DFT results

In experiments on CdSe (P63mc), the linear thermal expansion coefficient is 3.8 10⁻⁶/K (300 K). With r2SCAN+rVV10, we obtain for wurtzite cadmium(II) selenide in P6$_3$mc an α$_V$/3 at 300 K of 3.2 10⁻⁶/K, an average linear CTE (300–1000 K) of 3.5 10⁻⁶/K, a coefficient of thermal expansion at 300 K in the full quasiharmonic approximation of 3.3 10⁻⁶/K, a thermodynamic Gruneisen parameter (300 K) of 0.36, an isochoric temperature derivative of pressure at 300 K of 0.51 MPa/K and a ΔV$_{ZP}$/V$_{static}$ of 0.30 % of volume.
With r2SCAN+U, we obtain for YCoO3 in Pnma an α$_V$/3 at 300 K of 6.5 10⁻⁶/K, an average linear CTE (300–1000 K) of 8.0 10⁻⁶/K, a coefficient of thermal expansion at 300 K in the full quasiharmonic approximation of 6.6 10⁻⁶/K, a thermodynamic Gruneisen parameter (300 K) of 1.37, an isochoric temperature derivative of pressure at 300 K of 4.1 MPa/K and a ΔV$_{ZP}$/V$_{static}$ of 0.76 % of volume.
As measured, MgSiO3 (orthorhombic) has a Grüneisen parameter of 0.926 (298 K, from measured expansion, bulk modulus and heat capacity). As measured, MgSiO3 (phase not stated) has a linear thermal expansion coefficient of 12 10⁻⁶/K. With r2SCAN meta-GGA, we obtain for HP-clinoenstatite magnesium metasilicate an α$_V$/3 at 300 K of 9.8 10⁻⁶/K, an average linear CTE (300–1000 K) of 11.6 10⁻⁶/K, a coefficient of thermal expansion at 300 K in the full quasiharmonic approximation of 10.9 10⁻⁶/K, a thermodynamic Gruneisen parameter (300 K) of 1.15, an isochoric temperature derivative of pressure at 300 K of 3.0 MPa/K and a ΔV$_{ZP}$/V$_{static}$ of 0.95 % of volume.
As measured, La3Te4 (I-43d) has a Grüneisen parameter of 1.76 (295 K, experimental thermodynamic value from Delaire et al. 2009). Calculations on La3Te4 in I-43d with r2SCAN+rVV10 yield an α$_V$/3 at 300 K of 15.9 10⁻⁶/K, an average linear CTE (300–1000 K) of 16.4 10⁻⁶/K, a coefficient of thermal expansion at 300 K in the full quasiharmonic approximation of 17.6 10⁻⁶/K, an electronic contribution to the CTE of 0.2 10⁻⁶/K, a thermodynamic Gruneisen parameter (300 K) of 2.04 and an isochoric temperature derivative of pressure at 300 K of 2.6 MPa/K.